DFT results

[r²SCAN] Zn4AuAg (space group C2/m, monoclinic): states at Fermi level with spin-orbit coupling = 0.21 per eV per atom
[r²SCAN] TaInSr2O6 (space group P21/c, monoclinic), v(Sr) (q = 0) defect, in the strontium-rich limit: unrelaxed formation energy = 10.89 eV, change of net moment = 2 μB
[HSE06] rutile GeO2, Ge-vacancy-assisted migration of Ge-site Nb, -3 charge state: migration barrier (along [0 0 1]) = 4.17 eV, top of the highest hop in which the guest moves = 3.22 eV
[r2SCAN+rVV10] Ca3P2 (space group Ia-3, cubic) (remark: without LO-TO splitting): top optical phonon = 303 cm⁻¹
[r²SCAN] WCaO4 (space group P2/c, monoclinic), absolute temperature 300 K: lattice thermal conductivity within one 100 nm grain (a) = 2.7 W/(m K), lattice thermal conductivity within one 100 nm grain (b) = 1.7 W/(m K), lattice thermal conductivity within one 100 nm grain (c) = 3.6 W/(m K)
[r²SCAN] Gd2GeO5 (space group P21/c, monoclinic), v(Ge) (q = 0) defect, in the germanium-rich limit: unrelaxed formation energy = 11.46 eV, change of net moment = 2 μB
[r²SCAN] ZnSr3 (space group P4/mmm, tetragonal): cohesive energy = 1.80 eV/atom, density = 3.25 g/cm³
[r²SCAN] orthorhombic-I HfO2 (space group Pbca), (111) surface: surface energy = 1.63 J/m²
[GGA-PBEsol] CoFe3Mn (space group I4mm, tetragonal), v(Fe) (q = 0) defect (next to 4 Co and 4 Fe), 25 atoms per supercell: density of states within about 0.4 eV of the Fermi level = 1.039 states/eV per atom, spin polarisation near the Fermi level = 16.41 %, net spin moment of the cell = 44.97 μB, largest spin moment on one atom = 2.563 μB
[vdW-DF-cx] MnCdNa2Cl6 (space group R3, rhombohedral) (remark: doubtful): hole mass (harmonic mean over directions) = 1.526 m_e
[r²SCAN] SnCu4Ti (space group F-43m, cubic): permittivity at 633 nm (ε1) = -15, permittivity at 633 nm (ε2) = 32
[HSE06 + SOC] In0.125Al0.875As0.375Sb0.625/Al0.1875Ga0.8125As0.625Sb0.375 on InP(001): electron barrier from the first layer into the second = -0.364 eV, hole barrier from the first layer into the second = -0.0819 eV, calculated first layer's gap = 1.34 eV, calculated second layer's gap = 0.893 eV
[r2SCAN+rVV10] CrTa2 (105) surface (space group I4/mmm, tetragonal): surface energy = 3.14 J/m²
[r2SCAN+rVV10 with HSE06 band edges] K2GeSe3 (space group P-1, triclinic), Se(Ge) defect: transition level above valence band (-1/-2) = 2.08 eV, transition level below conduction band (-1/-2) = 0.58 eV
[r2SCAN+rVV10] Ag2CuTeSe4 (space group I-4): shear modulus = 4.8 GPa, Young's modulus = 14.1 GPa, Poisson ratio = 0.45, density = 5.80 g/cm³
[r²SCAN] MgGa2 on α-Ga2O3(0001): interface energy = -0.82 J/m²
[r²SCAN] DyMnGe (space group Pnma): largest spin moment within a sphere without 4f moments = 3.78 μB, best other order less best altermagnet = -27 meV per magnetic atom
[rev-vdW-DF2] Rh7Ga (space group Fm-3m), Si substituting for Ga, 1 in 4 (remark: doubtful: it includes the strain energy of another functional's geometry): substitution energy = -0.09 eV
[r²SCAN] Mg23Th6 (100) surface (space group Fm-3m, cubic), outermost layer 4 Mg, subsurface 4 Mg and Th: work function = 3.46 eV
[r²SCAN] Au5Cu4Mn (space group P4/mmm, tetragonal): mean interband ε2 from 800 to 2500 nm = 20
[r²SCAN] Al2Cu5Ni (space group P4/mmm, tetragonal): permittivity at 633 nm (ε1) = -14, permittivity at 633 nm (ε2) = 11
[r2SCAN+rVV10] Sc2GeBr2 (space group R-3m, rhombohedral), absolute temperature 300 K: cubic forces at classical thermal displacements percent of harmonic = 19, four phonon percent of heat carrying phonons scattering = 6, tunnelling percent of conductivity = 2
[N12] WZnO4 (space group P2/c, monoclinic): volume = 10.9 Å³ per atom [lab value: volume = 11.07 Å³/atom (293 K, diffraction)]
[HSE06] In3AlSb4 (space group P-43m), (110) surface, ending in In2Sb2 over InAlSb2, from the bulk band edges: surface electron affinity = 4.07 eV